Simulation summary

## F₂Fe₂OSe₂Sr₂ in #139
r²SCAN results
N(E) within ~0.2 eV of EF: 0.235 states/eV per atom
spin polarization ratio near the Fermi energy: -99.99 %
maximum local spin moment: 3.435 μB

## Ga₂MgSrZn₂ in #164, lattice parameters set to SrMgAg₂Ga₂ values
PBEsol results
N(E) within ~0.2 eV of EF: 0.419 states/eV per atom

## AlAs₂Bi₃In₄ in #44
AM05 results
N(E) within ~0.2 eV of EF: 0.064 states/eV per atom

## Al₃Hf₃PdRh₂ in #189, (101̄0) face, t_film = 18.5 Å
PBEsol results
N(E) within ~0.2 eV of EF: 0.660 states/eV per atom

## Au₂Li in #227, lattice parameters set to LiPt₂ values
PBEsol results
N(E) within ~0.2 eV of EF: 0.238 states/eV per atom

## 1T-PdSe2 in P-3m1, +1.2% shear strain between [0001] and [1-100]
r²SCAN results
N(E) within ~0.2 eV of EF: 0.373 states/eV per atom
Fermi-surface average of vF: 4.972 10⁵ m/s
elastic strain energy: 0.146 meV per atom
shear stress: 0.153 GPa

## Ni₂RhTe₆ in #162, (112̄0) face, t_film = 13.4 Å
optPBE-vdW results
N(E) within ~0.2 eV of EF: 0.553 states/eV per atom

## Ag₆Pd in #166
r²SCAN results
N(E) within ~0.2 eV of EF: 0.256 states/eV per atom

## MgLaAgSi2 in I-4m2, (100) surface, 4.2 Å film
PBEsol+D3 results
N(E) within ~0.2 eV of EF: 0.494 states/eV per atom

## Ga₃IrLa in #107, (100) face, t_film = 4.3 Å
BLYP results
remark: doubtful
N(E) within ~0.2 eV of EF: 0.933 states/eV per atom

## AgAuInMg in #216
AM05 results
N(E) within ~0.2 eV of EF: 0.228 states/eV per atom
Fermi-surface average of vF: 13.25 10⁵ m/s

## CuMnO₂ in #166
SCAN results
N(E) within ~0.2 eV of EF: 0.401 states/eV per atom
Fermi-surface average of vF: 2.056 10⁵ m/s
spin polarization ratio near the Fermi energy: 100 %
maximum local spin moment: 3.873 μB
lab value: CuMnO2 (triclinic, magnetically ordered, P-1): ordered moment 3.05 μB (powder, for Mn, earlier neutron diffraction)